Compound & Space group & Theory & Phonon entropy at 50 K [J/(mol K)] & Phonon entropy at 100 K [J/(mol K)] & Phonon entropy at 200 K [J/(mol K)] & Phonon entropy at 298 K [J/(mol K)] & Phonon entropy at 600 K [J/(mol K)] & Phonon entropy at 1000 K [J/(mol K)] & measured \\
\hline
Ba$_{2}$MgBiSb & Cmc2$_{1}$ & r²SCAN+rVV10 & 46.5 & 106.5 & 184.0 & 231.5 & 317.5 & 381.0 & - \\
AgAsS2 & R-3 & r2SCAN meta-GGA & 26.8 & 61.6 & 113.6 & 149.2 & 216.0 & 266.4 & AgAsS2 (C2/c): standard entropy 150.5 J/(mol K) (298.15 K, evaluated compilation) \\
Ag6HfF12 & R-3 & r2SCAN meta-GGA & 116 & 281 & 526 & 694 & 1009 & 1248 & - \\
BABF (BaAl(BO$_{3}$)F$_{2}$) & P6$_{3}$/m & r2SCAN meta-GGA & 12.8 & 44.0 & 103.2 & 152.8 & 263.2 & 356.8 & - \\
nickel thiocyanate (Ni(SCN)$_{2}$) & C2/m & r²SCAN+rVV10 & 10.5 & 38.5 & 97.3 & 144.9 & 242.9 & 322.7 & - \\
ZrMn$_{6}$Ge$_{6}$ & P6/mmm & r2SCAN meta-GGA & 20 & 99 & 256 & 370 & 588 & 750 & - \\
BaGa$_{2}$SiO$_{6}$ & C2/c & r2SCAN meta-GGA & 21 & 62 & 142 & 207 & 351 & 470 & - \\
D019 Mg$_{3}$Sn & - & r2SCAN meta-GGA & 15.6 & 49.2 & 104.0 & 140.8 & 208.8 & 259.2 & - \\
KPd$_{2}$F$_{5}$ & Pnma & r2SCAN meta-GGA & 29.6 & 82.4 & 171.2 & 236.8 & 366.4 & 466.4 & - \\
Sr5(AsO4)3Cl & P63/m & r2SCAN meta-GGA & 52 & 168 & 368 & 519 & 836 & 1090 & - \\
CaPtSn & Pnma & r2SCAN meta-GGA & 17.1 & 47.7 & 91.8 & 120.0 & 171.3 & 209.4 & - \\
tetragonal ErB2C2 & P4/mbm, #127 & r2SCAN meta-GGA & 5.0 & 18.0 & 44.0 & 68.5 & 129.5 & 185.5 & - \\
Sr$_{2}$AuSb & Fm$\bar{3}$m & r²SCAN+rVV10 & 48.0 & 100.8 & 165.2 & 204.0 & 273.2 & 324.0 & - \\
MgFeF4 & Cmmm & r²SCAN+U & 6.6 & 30.0 & 85.8 & 131.4 & 226.8 & 300.6 & - \\
Co$_{2}$MnGe & Fm$\bar{3}$m & r2SCAN meta-GGA & 3.6 & 23.2 & 68.8 & 103.6 & 169.6 & 220.0 & - \\
Cs2YbCl4 & I4/mmm & r²SCAN+rVV10 & 76.3 & 161.7 & 268.8 & 335.3 & 455.7 & 544.6 & - \\